First-principles data

According to r2SCAN, MgHf2Cu6 (space group P6/mmm) has a calculated band gap with spin-orbit coupling of 0.00 eV. According to r²SCAN shifted to the HSE06 gap, BiScO4 (space group Cmmm) has a refractive index at 589 nm (along a) of 2.46, a refractive index at 589 nm (along b) of 2.24 and a refractive index at 589 nm (along c) of 2.33. At the r²SCAN+rVV10 with HSE06 band edges level, 1L-PtSTe/1L-PtS2 shows an electron barrier from the lower sheet into the upper of 0.260 eV. At the r2SCAN level, Si (space group C2/m) shows a volume of 20.9 Å³ per atom. Experiment gives Si (Fd-3m) a volume of 20.02 Å³/atom (298 K, diffraction).